Calculated properties

crystal, symmetry, system, measured, theory, result
V3Mn4Ga, Im-3m, "double counting: fixed, bands: pbesol, kelvin: 600", -, "PBEsol+DMFT at 600 K with a fixed double counting, paramagnetic", energy gap from paramagnetic DMFT 0.0 eV; DFT+DMFT mass enhancement factor 2.02; coefficient of the T-linear electronic heat capacity per formula unit in DMFT 62.5 mJ/(mol K²); largest screened local moment along one axis from paramagnetic DMFT 0.87 μB; maximum DMFT instantaneous local moment √⟨m_z²⟩ 2.22 μB
Co2NiPt, Ama2, -, -, "r2SCAN+DMFT at 600 K with a fixed double counting, paramagnetic", energy gap from paramagnetic DMFT 0.0 eV; maximum DMFT instantaneous local moment √⟨m_z²⟩ 1.65 μB; largest screened local moment along one axis from paramagnetic DMFT 0.90 μB
ZrCoSn, P-62m, -, -, "PBEsol+DMFT at 600 K with a fixed double counting, paramagnetic", energy gap from paramagnetic DMFT 0.0 eV; DFT+DMFT mass enhancement factor 1.34; coefficient of the T-linear electronic heat capacity per formula unit in DMFT 2.8 mJ/(mol K²); DMFT instantaneous local magnetic moment 1.455 μB; local magnetic moment at long times in dynamical mean-field theory 0.22 μB
Fe3SeS2, P-62m, "double counting: fixed, bands: pbesol, kelvin: 600", -, "PBEsol+DMFT at 600 K with a fixed double counting, paramagnetic", energy gap from paramagnetic DMFT 0.0 eV; largest screened local moment along one axis from paramagnetic DMFT 2.48 μB; maximum DMFT instantaneous local moment √⟨m_z²⟩ 2.77 μB
delafossite CuFeO2, R-3m, "double counting: following, kelvin: 600", "CuFeO2 (delafossite, R-3m): band gap 1.5 eV", "PBEsol+DMFT at 600 K, paramagnetic", energy gap from paramagnetic DMFT 2.7 eV; largest screened local moment along one axis from paramagnetic DMFT 4.74 μB; maximum DMFT instantaneous local moment √⟨m_z²⟩ 4.76 μB
Ti4NbC4, I4/m, -, -, "r2SCAN+DMFT at 600 K with a fixed double counting, paramagnetic", energy gap from paramagnetic DMFT 0.0 eV; DFT+DMFT mass enhancement factor 1.10; coefficient of the T-linear electronic heat capacity per formula unit in DMFT 9.0 mJ/(mol K²); maximum DMFT instantaneous local moment √⟨m_z²⟩ 1.69 μB; largest screened local moment along one axis from paramagnetic DMFT 0.10 μB
mattagamite (CoTe2), -, "double counting: fixed, bands: r2scan, kelvin: 600", "CoTe2 (Pnnm): band gap 0 eV (a metal, no gap)", "r2SCAN+DMFT at 600 K with a fixed double counting, paramagnetic", energy gap from paramagnetic DMFT 0.0 eV; largest screened local moment along one axis from paramagnetic DMFT 0.58 μB; maximum DMFT instantaneous local moment √⟨m_z²⟩ 1.44 μB
half-Heusler MnNiAs, -, "double counting: fixed, kelvin: 600", -, "r2SCAN+DMFT at 600 K with a fixed double counting, paramagnetic", energy gap from paramagnetic DMFT 0.0 eV; largest screened local moment along one axis from paramagnetic DMFT 3.70 μB; maximum DMFT instantaneous local moment √⟨m_z²⟩ 3.85 μB
V2CS2, R-3m, "double counting: fixed, bands: r2scan, kelvin: 600", -, "r2SCAN+DMFT at 600 K with a fixed double counting, paramagnetic", energy gap from paramagnetic DMFT 0.0 eV; DFT+DMFT mass enhancement factor 1.18; coefficient of the T-linear electronic heat capacity per formula unit in DMFT 2.9 mJ/(mol K²); largest screened local moment along one axis from paramagnetic DMFT 0.10 μB; maximum DMFT instantaneous local moment √⟨m_z²⟩ 1.73 μB
BaSrFe4O8, P-31m, "double counting: following, kelvin: 600", -, "r2SCAN+DMFT at 600 K, paramagnetic", energy gap from paramagnetic DMFT 3.6 eV; largest screened local moment along one axis from paramagnetic DMFT 4.61 μB; maximum DMFT instantaneous local moment √⟨m_z²⟩ 4.65 μB
Fe6PdCuAl8, R3m, -, -, "r2SCAN+DMFT at 600 K with a fixed double counting, paramagnetic", energy gap from paramagnetic DMFT 0.0 eV; maximum DMFT instantaneous local moment √⟨m_z²⟩ 2.06 μB; largest screened local moment along one axis from paramagnetic DMFT 1.19 μB
CrFeAs, P-62m, -, "band gap 0 eV (metallic, no gap)", "r2SCAN+DMFT at 600 K with a fixed double counting, paramagnetic", energy gap from paramagnetic DMFT 0.0 eV; maximum DMFT instantaneous local moment √⟨m_z²⟩ 3.87 μB; largest screened local moment along one axis from paramagnetic DMFT 3.66 μB
Fe3RhAl4, I4/mmm, "double counting: fixed, bands: r2scan, kelvin: 600", -, "r2SCAN+DMFT at 600 K with a fixed double counting, paramagnetic", energy gap from paramagnetic DMFT 0.0 eV; largest screened local moment along one axis from paramagnetic DMFT 0.70 μB; maximum DMFT instantaneous local moment √⟨m_z²⟩ 1.74 μB
cubic SrVO3, Pm-3m, "double counting: following, bands: r2scan, kelvin: 600", -, "r2SCAN+DMFT at 600 K, paramagnetic", energy gap from paramagnetic DMFT 0.0 eV; largest screened local moment along one axis from paramagnetic DMFT 0.39 μB; maximum DMFT instantaneous local moment √⟨m_z²⟩ 1.56 μB
L12 Ni3Al, -, "double counting: fixed, kelvin: 600", "Ni3Al (Cu3Au type, Pm-3m): band gap 0 eV (a metal, no gap)", "r2SCAN+DMFT at 600 K with a fixed double counting, paramagnetic", energy gap from paramagnetic DMFT 0.0 eV